GeMg4Si [P4/mmm], electrons as charge carriers
functional: HSE06 + SOC
Seebeck coefficient at 300 K (doping 1e+18 per cm³): -327 μV/K
Seebeck coefficient at 300 K (doping 1e+19 per cm³): -158 μV/K
Seebeck coefficient at 300 K (doping 1e+20 per cm³): -72 μV/K

Ni2Cu2Zn3 [Cmmm]
functional: r2SCAN
absorption of a small sphere in water (400 to 700 nm): 21 μm²/μm³
absorption of a small sphere in water (700 to 1350 nm): 4.7 μm²/μm³

C2Nb2Zr [R3m]
functional: r2SCAN
volume: 13.8 Å³ per atom

Br2Cl4CsNbRb [I-4m2]
functional: PBEsol
density of states within about 0.2 eV of the Fermi level: 1.110 states/eV per atom

H9InN2O8P2 [Fdd2], p-type carriers
functional: HSE06 + SOC
remark: The holes are so heavy that they may hop rather than move in bands, which the calculation assumes
Seebeck coefficient at 600 K (doping 1e+18 per cm³): 816 μV/K
Seebeck coefficient at 600 K (doping 1e+19 per cm³): 618 μV/K
Seebeck coefficient at 600 K (doping 1e+20 per cm³): 419 μV/K
Seebeck coefficient at 600 K (doping 1e+21 per cm³): 217 μV/K

Ga2Y2Zn15(21-31) slab [R-3m]
functional: r2SCAN
surface energy: 1.14 J/m²

NaLi2CuS2 [Ibam]
functional: r2SCAN
field gradient Vzz (Na): -0.108 ×10²¹ V/m²
field gradient's asymmetry (Na): 0.16
quadrupole coupling size (Na): 0.273 MHz
highest NQR line (Na): 0.137 MHz
field gradient Vzz (Li): -0.112 ×10²¹ V/m²
field gradient's asymmetry (Li): 0.04

1T-niobium diselenide, +1.2% [11-20] uniaxial strain
functional: r2SCAN+rVV10
calculated band gap: 0.00 eV
observed: unstrained NbSe2 (P63/mmc): band gap = 0 eV (a metal, no gap)